According to r²SCAN, the point defect Zn_Te^× (site 3 of 3) in MgZn3SeTe3 [R3m] (32-site supercell) has a calculated largest Eg near the Fermi energy of 0.355 eV and a calculated ε(lowest unoccupied) − ε(highest occupied) of 0.000 eV.

At the r2SCAN50 level, TiGeO4 [Pmc21] shows a calculated largest Eg near the Fermi energy of 8.314 eV and a calculated ε(lowest unoccupied) − ε(highest occupied) of 8.314 eV.

At the HSE06 level, the point defect In_B in CdB2GeO6 [R-3] (sublattice concentration 1/8) shows a calculated largest Eg near the Fermi energy of 4.520 eV and a calculated ε(lowest unoccupied) − ε(highest occupied) of 4.520 eV.

At the HSE06 level, the point defect Cl_Se in a sheet of PtSSe (sublattice concentration 1/12) (remark: doubtful: a missing or small moment may come from starting with too little spin, or none) shows a calculated largest Eg near the Fermi energy of 1.946 eV and a calculated ε(lowest unoccupied) − ε(highest occupied) of 0.000 eV.

At the B3PW91 level, Bi substituting for P in MgGeP2 [I-42d] (3.12% Bi) shows a calculated largest Eg near the Fermi energy of 2.344 eV and a calculated ε(lowest unoccupied) − ε(highest occupied) of 2.344 eV. Measurements on undoped MgGeP2 (sphalerite, F-43m) find a band gap of 2.0 eV.

At the HSE06+D3(BJ) level, the point defect Sn_S in SO3 [P21/c] (sublattice concentration 1/8) (remark: doubtful) shows a calculated largest Eg near the Fermi energy of 3.356 eV.

According to HSE06+D3(BJ), the point defect Si_N in AgH4WNS4 [I-4] (sublattice concentration 1/4) has a calculated largest Eg near the Fermi energy of 2.522 eV and a calculated ε(lowest unoccupied) − ε(highest occupied) of 0.000 eV.

According to PBE0, the point defect As_O (site 3 of 5) in K2MgH4Cr2O10 [P-1] (sublattice concentration 1/20) (remark: doubtful) has a calculated largest Eg near the Fermi energy of 2.178 eV.

According to LDA, YScInN3 [Imm2] has a calculated largest Eg near the Fermi energy of 1.074 eV and a calculated ε(lowest unoccupied) − ε(highest occupied) of 1.074 eV.

At the DD-r2SCANH level, monoclinic wolframite ScNbO4 shows a calculated largest Eg near the Fermi energy of 5.865 eV and a calculated ε(lowest unoccupied) − ε(highest occupied) of 5.865 eV. Measurements on it find a band gap of 4.8 eV (monoclinic wolframite-type, powder, UV-vis diffuse reflectance).

According to r²SCAN, the point defect Cl_S (site 5 of 5) in Mg2Cd2ZnS5 [Imm2] (sublattice concentration 1/15) has a calculated largest Eg near the Fermi energy of 2.260 eV and a calculated ε(lowest unoccupied) − ε(highest occupied) of 0.000 eV.

At the HSE06 level, the point defect V_Al^× (site 1 of 2) in ordered Ga0.5Al0.5Sb [C222] (24-site supercell) shows a calculated largest Eg near the Fermi energy of 0.820 eV and a calculated ε(lowest unoccupied) − ε(highest occupied) of 0.000 eV.

According to rev-vdW-DF2+U, Cd4Sn8Zn4O15N [Cm] has a calculated largest Eg near the Fermi energy of 0.248 eV and a calculated ε(lowest unoccupied) − ε(highest occupied) of 0.000 eV.

At the HSE06 level, Zr3SnO8 [P-43m] shows a calculated largest Eg near the Fermi energy of 5.822 eV and a calculated ε(lowest unoccupied) − ε(highest occupied) of 5.822 eV.

According to r2SCAN+D3(BJ), the point defect V_C^× in YC3O6H3 [R3m] (26-site supercell) (remark: doubtful) has a calculated largest Eg near the Fermi energy of 2.569 eV.

At the DD-r2SCANH level, Co substituting for W in wolframite-type MgWO4 [P2/c] (12.5% Co) shows a calculated largest Eg near the Fermi energy of 3.840 eV, a calculated ε(lowest unoccupied) − ε(highest occupied) of 3.840 eV, a total spin moment per cell of 3 μB and a largest atomic spin magnetic moment of 1.068 μB. In experiments on MgWO4 (P2/c), the optical gap is 4.17 eV (at an unstated temperature, by ultraviolet–visible spectroscopy, on a sample made by solid-state reaction).